PBE0@PBE gives trigonal AlBaSiH [P3m1] (-0.8% uniaxial strain along [0001]) a calculated band gap of 1.7 eV. HSE gives orthorhombic LiSCN [Pmn2_1] a calculated band gap of 4.2 eV. HSE gives orthorhombic BeBa2P2 [Ibam] a calculated band gap of 1.1 eV. r²SCAN gives Rb3UTaO7 [Cmcm] a calculated band gap of 2.2 eV. HSE gives rhombohedral LuTlS2 [R3m] a calculated band gap of 1.8 eV. GFN1-xTB (tight binding) predicts that orthorhombic ordered W0.25Mo0.75S2 [Pmm2] (+2% biaxial strain in the (010) plane) (remark: doubtful: it relaxed to a cell whose proportions differ from the given one's by over 8%) has a calculated band gap of 0.7 eV. HSEsol predicts that monoclinic MgCuAcS3 [P2_1/m] has a calculated band gap of 1.9 eV. HSE predicts that tetragonal BeGeAs2 [I-42d] has a calculated band gap of 1.3 eV. GW (G₀W₀@PBE) gives TlO4Cl [F-43m] a calculated band gap of 7.2 eV. LDA predicts that trigonal AlYN2 [P3m1] (+1.5% biaxial strain in the (0001) plane) has a calculated band gap of 1.9 eV. r²SCAN+rVV10 predicts that the (110) surface of Y2Sc2InN5 [I4/mmm] (4.7 Å film) has a calculated band gap of 0.6 eV. AM05 gives hexagonal Pt5La [P6/mmm] (on the lattice of LaZn5) a calculated band gap of 0.0 eV. Experiment gives unstrained Pt5La (CaCu5 type, P6/mmm) a band gap of 0 eV (a metal, no gap). HSE predicts that LiCuBr2 [I-42d] has a calculated band gap of 3.5 eV. r²SCAN+U+rVV10 predicts that monoclinic GaMnBi2O6 [Pc] has a calculated band gap of 0.3 eV. G0W0 with spin-orbit coupling gives cubic LuNaCs2I6 [Fm-3m] a calculated band gap of 5.5 eV. r²SCAN predicts that tetragonal Ag2BaO4 [I4_1/a] has a calculated band gap of 1.3 eV. r²SCAN+U gives rhombohedral ReMnF6 [R-3] a calculated band gap of 2.6 eV. r²SCAN gives tetragonal AlMnKAs2 [I-4m2] a calculated band gap of 0.9 eV. LDA predicts that rhombohedral SnCaO3 [R-3] has a calculated band gap of 2.8 eV. In the lab, it shows a band gap of 4.4 eV (powder, optical absorption). HSE gives NaZnWN3 [Cmme] a calculated band gap of 2.0 eV. PBE+D2 gives 3C-SiC a calculated band gap of 1.4 eV. Measurements on it find a band gap of 2.3 eV (β, sphalerite, 298 K). HSE gives tetragonal PdRb3H3 [P4/mmm] a calculated band gap of 2.1 eV. HSE gives tetragonal PtK2F4 [P4/mmm] a calculated band gap of 3.5 eV. r²SCAN+D4 gives orthorhombic C2H6O2S [Cmcm] a calculated band gap of 6.9 eV. GW (G₀W₀@PBE) predicts that zinc-blende BP [F-43m] (-2.4% biaxial strain in the (001) plane) has a calculated band gap of 1.6 eV. As measured, unstrained BP (F-43m) has a band gap of 2.0 eV (298 K). GGA-PBEsol predicts that CuPt-type In0.5Al0.5P (on the lattice of InGaP2) has a calculated band gap of 1.2 eV. Measurements on In0.5Al0.5P (alloy, F-43m) find a smallest direct gap of 2.69 eV (film, 5 K). r²SCAN predicts that Ho2MgZrAs4 [P4/mmm] (remark: 4f levels left out) has a calculated band gap of 0.0 eV. B3LYP predicts that hexagonal Li3As [P6_3/mmc] (+2% uniaxial strain along [0001]) has a calculated band gap of 1.9 eV. HSE06@PBE gives seifertite (SiO2) [Pbcn] a calculated band gap of 7.3 eV. In experiments on SiO2 (quartz, P3121), the band gap is 9.0 eV (approximate). HSE03 predicts that trigonal ordered In0.5Ga0.5Sb0.5P1.5 [P3m1] (on the lattice of InGaAlP3) has a calculated band gap of 0.0 eV. r²SCAN+rVV10 predicts that rhombohedral PbGeTe2 [R3m] has a calculated band gap of 0.9 eV. HSE predicts that vacancy-ordered double perovskite PtK2Br6 has a calculated band gap of 2.1 eV.